DFT results

| formula | symmetry | case | method | remark | result | experiment |
|---|---|---|---|---|---|---|
| AlCdGd3S7 | P6_3, no. 173 | - | DFT-r2SCAN | - | E_above_hull 46 meV per atom; cohesive energy 4.96 eV/atom; calculated density 5.32 g/cm3 | - |
| Ga2MgSr | Pnma, no. 62 | - | DFT-r2SCAN | - | interband imaginary permittivity ε″ at 0.5 eV 55; interband imaginary permittivity ε″ at 0.75 eV 35; interband imaginary permittivity ε″ at 1 eV 25; interband imaginary permittivity ε″ at 1.25 eV 19; interband imaginary permittivity ε″ at 1.5 eV 17; interband imaginary permittivity ε″ at 2 eV 16 | - |
| Ir4Ni5Si4 | I4/m, no. 87 | - | DFT-r2SCAN | - | ρλ along the worst axis 13.8 ×10⁻¹⁶ Ω m² | - |
| H3O3V | P-1, no. 2 | - | r2SCAN+U | - | saturation magnetization 0.43 T | - |
| Mg2Pd6Pt | P4_2/mnm, no. 136 | - | DFT-r2SCAN | - | single-crystal elastic constant C11 257 GPa; single-crystal elastic constant C12 82.5 GPa; single-crystal elastic constant C13 132 GPa; single-crystal elastic constant C33 201 GPa; single-crystal elastic constant C44 78.3 GPa; single-crystal elastic constant C66 25.2 GPa | - |
| ClPSe2Sr4 | I4/mmm, no. 139 | - | r2SCAN+rVV10 | - | E_above_hull 4 meV per atom; cohesive energy 4.44 eV/atom; calculated density 4.00 g/cm3 | - |
| HfInIrMg | F-43m, no. 216 | - | MS0 | - | near-Fermi-level density of states (DOS, window half-width ≈ 0.2 eV) 0.414 states/eV per atom; mean magnitude of the group velocity on the Fermi surface 4.023 10⁵ m/s | - |
| GeIn2Li2S6 | Cc, no. 9 | geometry: r2SCAN | HSE06 with spin-orbit coupling | - | calculated band-gap energy 3.12 eV | band gap = 3.45 eV (powder) |
| Na2ZnSiTe4 | I-42m | - | DFT-HSE06 | - | calculated band-gap energy 1.13 eV | - |
| Bi12O20Y | I23, no. 197 | - | DFT-r2SCAN | has imaginary modes; may be too low, without LO-TO splitting | maximum phonon frequency 587 cm-1 | - |
| Pt2ZnZr | Pmmn, no. 59 | - | DFT-r2SCAN | - | modulus of rigidity (G) 56.9 GPa; elastic modulus (E) 155 GPa; Poisson's ratio 0.36; calculated density 14 g/cm3; bulk modulus under hydrostatic loading 191 GPa; universal elastic anisotropy index 0.94 | - |
| La2Ni4AuSi3 | P-4m2 | - | DFT-r2SCAN | - | DOS at the Fermi level (SOC included) 0.69 per eV per atom | - |